[r2SCAN] InAu2Ac (No. 225): volume = 25.2 Å³ per atom
[r2SCAN+rVV10] PtK2H4 (No. 136): magnetic moment = 0.00 μB per atom
[LDA] Li2AgAu (No. 225): volume = 14.1 Å³ per atom
[r2SCAN+U] rubidium tetrachloroferrate(III) (No. 88): density = 2.50 g/cm³
[r2SCAN] Ca2HfNF5 (Imm2): highest zone-centre line's slope with pressure = 5.31 cm⁻¹ per GPa, highest zone-centre line's Grüneisen parameter = 0.87, slope with pressure of the highest Raman-active line = 5.31 cm⁻¹ per GPa, least Grüneisen parameter of a zone-centre line above 50 cm⁻¹ = 0.48, bulk modulus under hydrostatic pressure = 100 GPa, highest vibration at Γ, without the longitudinal shift = 611 cm⁻¹
[r2SCAN] Ga9La4Ge (No. 38): formation energy = -0.76 eV per atom
[SevenNet-0 (machine-learned potential)] zinc metasilicate ilmenite: volume = 9.4 Å³ per atom; vs experimental value: ZnSiO3 (C2/c): volume 11.05 Å³/atom (diffraction)
[PBE+U] AlNi2LiO4 (No. 65): magnetic moment = 0.00 μB per atom
[PBEsol] HfTiCN (No. 156): lowest optical phonon at the zone centre (negative if imaginary) = 196.8 cm⁻¹, resistivity from phonons at 300 K (in the basal plane) = 43.58 μΩ cm, resistivity from phonons at 300 K (along c) = 22.28 μΩ cm, electron-phonon coupling constant λ = 0.650, electrons' mean free path at 300 K = 4.440 nm
[r2SCAN] InKCs2Cl6 (No. 12): volume = 33.0 Å³ per atom
[PBE] SnTiBa2O6 (No. 123), -2% (110) biaxial strain: calculated smallest direct gap = 1.829 eV
[PBEsol] HfPtSi (F-43m), +2.4% biaxial strain in the (001) plane: calculated band gap = 1.03 eV
[r2SCAN+rVV10] MoTaCl7 (No. 131): largest atomic moment = 1.83 μB, magnetisation = 0.00 T, lead of parallel spins over the best other order = -100 meV per magnetic atom
[r2SCAN+rVV10] KGeP (No. 160): electron effective mass = 0.33 electron masses
[r2SCAN] palladium (No. 225) (remark: doubtful: the average over energy may be far from the value at the Fermi level itself, and can even change the other way): density of states within about 0.4 eV of the Fermi level = 1.587 states/eV per atom
[r2SCAN] hafnium ditelluride (No. 164), neutral point defect v_Te, supercell size: 27 atoms: density of states within about 0.4 eV of the Fermi level = 0.327 states/eV per atom
[r2SCAN+U] Fe2Nd2BaO7 (No. 136): density = 6.79 g/cm³, energy above competing phases = -20 meV/atom
[r2SCAN] Ir2Tc (No. 63): formation energy = -0.24 eV per atom
[PBEsol] Cu4I3Br (P-43m) (remark: doubtful: differences from other cells or methods may come from unequal k-meshes, smearings or other settings): static dielectric constant = 8.4
[PBE] Pt3Cd (Pm-3m): bulk modulus = 189 GPa
[r2SCAN] RhV (No. 65): volume = 13.4 Å³ per atom; vs experimental value: RhV (P4/mmm): volume 13.58 Å³/atom (diffraction)
[r2SCAN] BeInAlTe4 (I-4): volume = 30.8 Å³ per atom
[RPBE] B2 rhodium aluminide (No. 221): Drude plasma energy (mean over directions) = 4.780 eV, resistivity times mean free path, ρλ (mean over directions) = 17.36 10⁻¹⁶ Ω m²
[PET-OMAD-S (machine-learned potential)] AlGaNP (No. 160): shear modulus (Hill average) = 57.40 GPa, Young's modulus (Hill average) = 147.8 GPa, elastic constant C11 = 195.3 GPa, elastic constant C12 = 71.06 GPa, elastic constant C13 = 66.02 GPa, elastic constant C33 = 251.1 GPa
[PBEsol] Ba2CuO2Cl (R-3m): lowest optical phonon at the zone centre (negative if imaginary) = 45.63 cm⁻¹, mean lattice thermal conductivity at 300 K = 3.197 W/(m K), lattice thermal conductivity across the c axis at 300 K = 3.491 W/(m K), lattice thermal conductivity along the c axis at 300 K = 2.610 W/(m K), mean lattice thermal conductivity at 300 K with a single isotope of each element = 3.216 W/(m K)
[r2SCAN] W3Nb5Li5O24 (No. 146): density = 5.68 g/cm³, cohesive energy = 6.20 eV/atom
[HSE03] TiPdGe (F-43m): calculated smallest direct gap = 1.885 eV
[mBJ] ZnCsCl3 (No. 221): electron effective mass = 0.34 electron masses
[PBEsol] Y4PO4I (No. 12) (remark: doubtful: the gap is so narrow that the bands may be inverted): hole mass (harmonic mean over directions) = 0.430 m_e
[r2SCAN] Ir2K6O7 (No. 12): density = 4.15 g/cm³, cohesive energy = 3.97 eV/atom
[PBEsol with the coupling to phonons] CuTe (P-3m1): Sommerfeld coefficient γ = 3.55 mJ/(mol K²)
[HSE06] RhLiK2Br6 (No. 164): calculated band gap = 2.84 eV